Simulation summary

[r2SCANh] P2 S6 Ti1 (Fdd2): formation energy = -0.72 eV per atom
[HSE06+D3(BJ)] O1 S2 Sb1 Y1 (P4/nmm), with the lattice vectors of BiSbOS2: wavenumber of the lowest-lying optical phonon at the Brillouin zone centre (negative if imaginary) = -187.6 cm^-1
[r2SCAN meta-GGA] oxygen interstitial at the NiSi0.5Ge0.5(010)/Si0.5Ge0.5(001) interface, 1.62×10¹⁴ atoms/cm² (remark: another sort of site lies lower; the Fermi level reaches a band edge; an idealized interface; this method failed its lab check): electron Schottky barrier height = 0.57 eV, p-type Schottky barrier height = 0.03 eV
[r2SCAN meta-GGA] Ga3 In4 Zn1 (C2/m): perceptual lightness L* = 95, CIELAB red-green coordinate a* = -1, CIE b* = -1, C*_ab = 1
[r2SCAN+D3(BJ)] Te5 Ti1 (Cmcm), freestanding sheet, 1 monolayer: cleavage energy E_cl = 0.31 J/m2
[r2SCAN meta-GGA] Lu1 O9 Ta3 (P21/m): total magnetic moment per atom = 0.00 μB/atom
[vdW-DF3-opt2, Reuss's bound, as under hydrostatic pressure] sphene (CaTiSiO5) (C2/c): bulk modulus = 125 GPa; vs experimental value: bulk modulus 131.4 GPa (titanite structure, A2/a, isothermal, high-pressure phase, fit to data above 3.6 GPa, K' fixed at 4, high-pressure X-ray diffraction)
[DFT (PBEsol)] Al3 N4 Sc1 (Amm2), +1% biaxial strain parallel to (010): wavenumber of the lowest-lying optical phonon at the Brillouin zone centre (negative if imaginary) = 171.4 cm^-1, lattice thermal conductivity (κ_xx + κ_yy + κ_zz)/3 at 300 K = 76.48 W m⁻¹ K⁻¹, isotopically pure lattice thermal conductivity κ_pure at 300 K, averaged over x, y and z = 76.54 W m⁻¹ K⁻¹
[optB88-vdW] Au1 In2 Ni5 (I4/mmm) (remark: doubtful: it includes the strain energy of another functional's geometry): formation energy = 0.05 eV per atom
[r2SCAN meta-GGA] C1 Hf1 N1 Ti1 (P-6m2): phonon resistivity ρ_ph perpendicular to c at T = 300 K = 54.83 uOhm cm, c-axis electron-phonon resistivity at 300 K = 31.24 uOhm cm, λ_ep = 0.615, electronic mean free path at T = 300 K = 4.504 nm
[HSE06 hybrid DFT] CdF2 (P42/mnm), (110) surface, 18.1 Å film: surface electron affinity = 4.89 eV; vs experimental value: CdF2 (fluorite, Fm-3m): surface electron affinity 4 eV (single crystal, photoemission yield)
[r2SCAN meta-GGA] Br6 K1 Na1 Te1 (P312), uniaxial [11-20] strain of +1%, laterally clamped: calculated band-gap energy = 2.85 eV
[r2SCAN meta-GGA] Ag2 Si2 Yb1 (I4/mmm): Drude plasma frequency = 4.6 eV, ⟨v_F²⟩^(1/2) = 0.61 ×10⁶ m/s, logarithmic moment ω_ln of the Eliashberg function = 17 meV, λ-weighted rms phonon frequency √⟨ω²⟩ = 24 meV, electron-phonon coupling constant λ times mean square phonon energy = 87 meV², phonon energy at 50% of the integrated e-ph coupling strength λ = 14 meV
[r2SCAN meta-GGA] Hf2 Ni1 Pt1 (Amm2): Re ε_r at 633 nm wavelength = -2.2, imaginary part of the dielectric function at 633 nm = 17
[r2SCAN meta-GGA] Ba1 Ga1 Pd2 Sn1 (P4/nmm): C11 = 118 GPa, C12 = 47.5 GPa, C13 = 61.8 GPa, C33 = 105 GPa, C44 = 29.5 GPa, C66 = 16.5 GPa
[r2SCAN meta-GGA] HfTi2Ga4 (I4/mmm): absorption cross section per unit volume of a small sphere in water from 400 to 700 nm = 13 μm²/μm³, absorption cross section per unit volume of a small sphere in water from 700 to 1350 nm = 5.8 μm²/μm³
[r2SCAN meta-GGA] Cr2 V2 W3 (R-3m): imaginary part of the interband dielectric function at 0.5 eV = 60, imaginary part of the interband dielectric function at 0.75 eV = 44, imaginary part of the interband dielectric function at 1 eV = 48, imaginary part of the interband dielectric function at 1.25 eV = 40, imaginary part of the interband dielectric function at 1.5 eV = 34, imaginary part of the interband dielectric function at 2 eV = 29
[r2SCAN meta-GGA] D024 TiPd3 (P63/mmc): maximum phonon energy = 30 meV
[r2SCAN meta-GGA] Br1 Ca6 H2 N3 (P-3m1): r2SCAN band gap without spin-orbit coupling = 2.50 eV
[r2SCAN meta-GGA] ZrCrSi (I4/mmm): Zr 4d partial density of states at the Fermi level per eV per Zr atom = 0.53, Cr 3d partial density of states at the Fermi level per eV per Cr atom = 0.51, Si 3p partial density of states at the Fermi level per eV per Si atom = 0.10
[r2SCAN meta-GGA] Ni1 Zn5 (P-62m): volume per atom = 13.0 Å³ per atom
[r2SCAN meta-GGA] Au3 Ca1 Si2 (C2/m): unscreened free-electron (Drude) plasma energy = 4.31 eV, minimum unscreened ħω_p over polarizations = 3.05 eV, energy of the lowest plasmon mode = 13.64 eV, plasmonic quality factor −ε_1/ε_2 at 633 nm = 0.36, total solar absorptance of an opaque surface = 39 %, T_vis of a 10 nm film = 32 %
[r2SCAN meta-GGA] Ca2 Cu1 Sr1 (Cmcm): bandwidth of hyperbolic dispersion = 0.00 eV, mean interband ε″ (800–2500 nm) = 29
[r2SCAN+U] AgNiIrF6 (P-31c): minimum iridium–fluorine bond distance d_min = 2.02 Å, minimum nickel–fluorine bond distance d_min = 2.02 Å, minimum silver–fluorine bond distance d_min = 2.44 Å
[r2SCAN meta-GGA] ScZr2TaC4 (P2/m): perceptual lightness L* = 72, CIELAB red-green coordinate a* = 1, CIE b* = 3, C*_ab = 4
[r2SCAN meta-GGA] Ca3Rh2Si2 (Pbcm): EFG V_zz (Rh) = -12.7 ×10²¹ V/m², asymmetry parameter η of the Rh EFG tensor = 0.66
[HSE06 hybrid DFT] Ag1 Cu1 F6 Na1 (P42nm): calculated smallest direct gap = 2.28 eV
[r2SCAN meta-GGA] Cu1 Ir2 Ti1 (P4/mmm), 193Ir Mössbauer spectrum: Ir isomer shift relative to Ir metal = 0.64 mm/s
[SCAN] Cr5 Se8 Tl1 (C2/m): lattice parameter a = 18.934 Å, b = 3.657 Å, unit-cell edge length c = 9.027 Å, beta = 105.43 degrees; vs experimental value: a = 18.699, b = 3.594, c = 8.942 Å (diffraction, on the paper's own axes)
[HSE06 hybrid DFT] Cs1 Np2 Rh1 S4 (Cmcm): calculated band-gap energy = 0.00 eV
[r2SCAN meta-GGA] Au1 In1 Pd1 Y1 (F-43m): 5s orbital population per In atom (occupied states) = 1.2, mean energy of the filled indium 5s states measured from the Fermi level = -6.02 eV, 5p orbital population per In atom (occupied states) = 2.4, mean energy of the filled indium 5p states measured from the Fermi level = -2.92 eV
[r2SCAN+rVV10] Br5 Cu1 Sr1 Tl2 (Cmc21): convex hull distance ΔE_hull = 29 meV/atom, cohesive energy = 3.31 eV per atom, density = 5.74 g/cm³, formation energy with SOC = -1.253 eV per atom